Calculated properties

the lithium yttrium scandium sulfide Li₂YScS₄ [P2/m, monoclinic] was studied in HSE06, where its theoretical band-gap energy equals 2.67 eV.

the barium hafnium titanium oxide Ba₄HfTi₃O₁₂ [I4mm, tetragonal] was studied in HSE06, where its theoretical band-gap energy equals 3.64 eV.

Within HSE06, the palladium titanium telluride PdTi₃Te₆ [R3̄, rhombohedral] is found to have a theoretical band-gap energy of 0.00 eV.

Within HSE06, the niobium iridium tin germanide Nb₂Ir₂SnGe [Pm, monoclinic] is found to have a theoretical band-gap energy of 1.22 eV.

Within r²SCAN+rVV10, the rubidium cadmium uranium selenide Rb₂Cd₂USe₄ [C2/m, monoclinic] is found to have a theoretical band-gap energy of 0.00 eV.

C₁₄H₁₂N₂O₄ [P1̄, triclinic] (6 GPa) was studied in TASK, where its theoretical band-gap energy equals 2.45 eV.

intermetallic Mn₅Os₂Ga [P4̄m2, tetragonal] was studied in r2SCAN, where its theoretical band-gap energy equals 0.00 eV.

K2CuAs [Cmcm] was studied in HSE06, where its theoretical band-gap energy equals 1.88 eV.

Within HSE06@PBE, the barium hafnium oxide Ba₂HfO₄ [I4/mmm, tetragonal] is found to have a theoretical band-gap energy of 4.97 eV.

Within HSE06, HfMo3C2N2 [R-3m] is found to have a theoretical band-gap energy of 0.00 eV.

Within r²SCAN+D3(BJ), Cs₅H₄Br(100) [C2/m, monoclinic] (t_film = 13.2 Å) is found to have a theoretical band-gap energy of 2.83 eV.

the potassium thallium fluoride KTlF₃ [P1̄, triclinic] was studied in HSE06, where its theoretical band-gap energy equals 3.80 eV.

Within LAK, h-ZrRuP [P-62m] (+1% biaxial strain in the (11-20) plane, other dimensions held) is found to have a theoretical band-gap energy of 0.00 eV. Experiment gives unstrained ZrRuP (P-62m) a band gap of 0 eV (a metal, no gap).

Within HSE06, Sb₂Te₂S [Pnma, orthorhombic] is found to have a theoretical band-gap energy of 0.38 eV.

H2AsPZrO6 [P3] was studied in HISS, where its theoretical band-gap energy equals 7.51 eV.

Within r2SCAN, intermetallic RuRh₄In₅ [P4/mmm, tetragonal] is found to have a theoretical band-gap energy of 0.00 eV.